{"compound": "AgZnAsO4", "space_group": "I-4, No. 82", "system": "+1.5% biaxial (001) strain at constant perpendicular cell length", "method": "HLE16", "average high-frequency dielectric constant": 2.711, "long-wavelength refractive index n_∞ averaged over polarisation directions": 1.646, "extraordinary minus ordinary refractive index": -0.048}
{"compound": "Cs3Cd2GeCl9", "space_group": "P-3m1, No. 164", "method": "r2SCAN+rVV10", "Cd-site V_zz [×10²¹ V/m²]": 0.086, "η_Q(Cd)": 0.00, "Ge-site V_zz [×10²¹ V/m²]": 0.35, "η_Q(Ge)": 0.00, "magnitude of e²qQ/h at the Ge site [MHz]": 1.66, "highest Ge NQR frequency [MHz]": 0.277}
{"compound": "BaMgO2", "space_group": "P4/nmm", "system": "at 12 GPa", "method": "DFT-PBEsol", "min. optical phonon freq. at Γ (imag. as negative) [cm-1]": 92.76}
{"compound": "Cd7SSe2Te4", "space_group": "Cm, No. 8", "system": "neutral v_Cd defect (site 4 of 7), supercell of 28 atoms", "method": "DFT-r2SCAN", "average outward movement of the atoms coordinating the defect site [angstrom]": -0.087, "maximum host-atom displacement [angstrom]": 0.224}
{"compound": "CdZnTe2", "space_group": "R3m", "system": "(01-18) surface, ending in Te over CdZnTe, from the bulk band edges", "method": "r2SCAN+rVV10", "VBM depth below vacuum [eV]": 5.42}
{"compound": "Li3Sr2C6O6N6F", "space_group": "P63/m", "system": "at 300 K", "method": "DFT-r2SCAN", "lattice thermal conductivity κ_L of an individual 100 nm crystallite along the a axis [W/mK]": 1.9, "single-grain lattice thermal conductivity κ_l (b axis, 100 nm grain) [W/mK]": 1.9, "intragrain lattice thermal conductivity along c for a grain size of 100 nm [W/mK]": 1.6}
{"compound": "amorphous In–O (40 at.% In and 60 at.% O)", "system": "Ni_i defect, average over sites", "method": "DFT-HSE06", "remark": "this method failed its lab check; a learned potential made the glass; only 1 of 6 sites gave a value", "(+1/0) thermodynamic transition level above the valence band edge [eV]": 2.98, "(+1/0) thermodynamic transition level below the conduction band edge [eV]": -0.77}
{"compound": "RbNaScCl5", "space_group": "C2/c", "method": "DFT-r2SCAN", "E_g (r2SCAN, no SOC) [eV]": 4.08}
{"compound": "NaAlSe2", "space_group": "C2, No. 5", "system": "+1.2% uniaxial strain parallel to [010]", "method": "DFT-PBEsol", "min. optical phonon freq. at Γ (imag. as negative) [cm-1]": 49.07, "average high-frequency dielectric constant": 3.013, "long-wavelength refractive index n_∞ averaged over polarisation directions": 1.736}
{"compound": "GaAs(110)–Pt2Si interface", "method": "DFT-r2SCAN", "interfacial energy per unit area (γ_int) [J/m^2]": 0.806}
{"compound": "cubic perovskite AgZnF3", "system": "CB electrons", "method": "HSE06 + spin-orbit coupling", "Seebeck coefficient S at T = 300 K and doping concentration 1e+18 cm⁻³ [μV/K]": -392, "Seebeck coefficient S at T = 300 K and doping concentration 1e+19 cm⁻³ [μV/K]": -203, "Seebeck coefficient S at T = 300 K and doping concentration 1e+20 cm⁻³ [μV/K]": -63}
{"compound": "EuCdGeSe4", "space_group": "Ama2, No. 40", "method": "BLYP", "a-axis length [angstrom]": 11.153, "lattice parameter b [angstrom]": 11.074, "lattice parameter c [angstrom]": 6.899, "expt.": "a = 10.752, b = 10.627, c = 6.674 Å (293 K, X-ray diffraction, on the paper's own axes)"}
{"compound": "Sr8Bi2Sb3", "space_group": "Cmmm, No. 65", "method": "r2SCAN+rVV10", "DOS(E_F) [per eV per atom]": 0.23}
{"compound": "TaF5", "space_group": "C2/c, No. 15", "method": "r2SCAN+rVV10", "average Bader charge of Ta [e]": 3.28, "average Bader charge of F [e]": -0.66}
{"compound": "ZnCdGeSe4", "space_group": "I-4, No. 82", "method": "DFT-PBEsol", "static relative permittivity": 10.6}
{"compound": "K11Pt4(HSO3)4(SO3)4Br2Cl7", "space_group": "P1, No. 1", "system": "spin polarization neglected", "method": "DFT-r2SCAN", "computed band gap [eV]": 1.44}
{"compound": "CoCO3", "space_group": "R-3c", "method": "revPBE, Reuss's bound, as under hydrostatic pressure", "bulk modulus [GPa]": 98, "expt.": "bulk modulus = 125 GPa (calcite structure, powder, 300 K, high-pressure energy-dispersive XRD)"}
{"compound": "Mn2ReCdGe2", "space_group": "Cccm, No. 66", "method": "DFT-PBEsol", "net magnetization [μB/atom]": 0.70}
{"compound": "Cd2HgZn3S6", "space_group": "P3m1, No. 156", "system": "+2% (10-10) biaxial strain", "method": "DFT-PBEsol", "E_strain [meV atom⁻¹]": 5.751, "mean in-plane normal stress in the tension-positive convention [GPa]": 2.089}
{"compound": "half-Heusler HfIrSb", "space_group": "F-43m", "system": "holes", "method": "r2SCAN + spin-orbit coupling", "maximum power factor per unit relaxation time (PF/τ) at 300 K [×10¹⁰ W/(m K² s)]": 7.3, "maximum power factor per unit relaxation time (PF/τ) at 600 K [×10¹⁰ W/(m K² s)]": 26, "maximum power factor per unit relaxation time (PF/τ) at 900 K [×10¹⁰ W/(m K² s)]": 56}
{"compound": "(100)-oriented CoPtTe4 surface", "space_group": "P2/m, No. 10", "system": "top layer 2 Te, then CoPt", "method": "r2SCAN+rVV10", "outward shift δz of outer Te atoms with respect to mid-slab [angstrom]": 0.03}
{"compound": "(103)-oriented BaRh2B2 surface", "space_group": "I4/mmm, No. 139", "system": "top layer Rh, then B", "method": "DFT-r2SCAN", "outward shift δz of outer Rh atoms with respect to mid-slab [angstrom]": -0.26}
{"compound": "Cu3AsSe2S2", "space_group": "Fmm2", "method": "r2SCAN + spin-orbit coupling", "remark": "The undoped crystal's own electrons and holes change the coefficient by 10 μV/K or more up to 10²¹ per cm³ at 300 K, up to 10²¹ at 600 K and up to 10²¹ at 900 K, and the second set's often at heavier doping and lower temperature too. Those values hang on the overlap, and on giving electrons and holes the same relaxation time. r2SCAN can close a real gap", "intrinsic Seebeck coefficient along the a axis at 300 K [μV/K]": 32, "intrinsic Seebeck coefficient along the a axis at 600 K [μV/K]": 46, "intrinsic Seebeck coefficient along the a axis at 900 K [μV/K]": 49, "undoped b-axis Seebeck coefficient at 300 K [μV/K]": 9, "undoped b-axis Seebeck coefficient at 600 K [μV/K]": 10, "undoped b-axis Seebeck coefficient at 900 K [μV/K]": 11}
{"compound": "Mg2Ir3Ge", "space_group": "R-3m, No. 166", "method": "DFT-r2SCAN", "DOS(E_F) [per eV per atom]": 0.80}